DFT results

According to r2SCAN+rVV10, RaSr3I8 (No. 166) has an EFG Vzz (Ra) of 10.4 ×10²¹ V/m², a ηQ(Ra) of 0.00, an EFG Vzz (Sr) of 2.24 ×10²¹ V/m², a ηQ(Sr) of 0.41, an absolute value of the nuclear quadrupole coupling constant of strontium of 16.5 MHz and a Sr NQR frequency ν_NQR (highest line) of 2.71 MHz. According to r2SCAN+rVV10, RbTl2Br4 (P2/m) has a density-of-states mass of conduction electrons of 2.6 m_e, a conduction-band effective DOS at 300 K of 1e+20 cm⁻³, an E(next same-spin CB) − E(lowest CB) of 2.97 eV, a mh* of 2.1 m_e, a hole density-of-states effective mass of 7.3 m_e and a 300 K effective density of valence-band states NV of 4.9e+20 cm⁻³. According to DFT-PBEsol, In2O3 (C2/m) has a lowest q = 0 optical phonon frequency ν_opt (minus sign if imaginary) of 63.60 cm-1. At the DFT-r2SCAN level, ScWMn4 (No. 216) shows a V/N of 15 Å³/atom. According to DFT-r2SCAN, La5CuZn4 (No. 123) has a bare Drude plasma energy of 4.23 eV, a minimum unscreened plasma energy over polarizations of 3.76 eV, a lowest volume plasmon energy Ep of 11.71 eV, a plasmonic FOM (−Re ε/Im ε) at 633 nm of 0.16, a total solar absorptance of an opaque surface of 38 % and a T_lum (film thickness 10 nm) of 22 %. According to DFT-r2SCAN, RbCdGaF6 (No. 74) has an EFG Vzz (Ga) of 5.15 ×10²¹ V/m², a ηQ(Ga) of 0.05, an absolute value of the nuclear quadrupole coupling constant of gallium of 21.3 MHz and a Ga NQR frequency ν_NQR (highest line) of 10.7 MHz. At the r2SCAN+rVV10 level, SnP2S6 (No. 146) shows a monolayer electron affinity of 4.78 eV, a layer thickness d (between outermost atomic centres) of 3.31 Å, a strain ε of the layer when freed from the bulk of 0.2 %, an interlayer d-spacing of the bulk of 6.49 Å and a nearest atom-pair distance across the interlayer gap of 3.75 Å. According to DFT-HSE06, delafossite copper gallium oxide has a computed min. direct gap of 3.82 eV. In experiments on CuGaO2 (Pna21), the optical gap is 1.47 eV (at an unstated temperature, by diffuse reflectance, on a powder).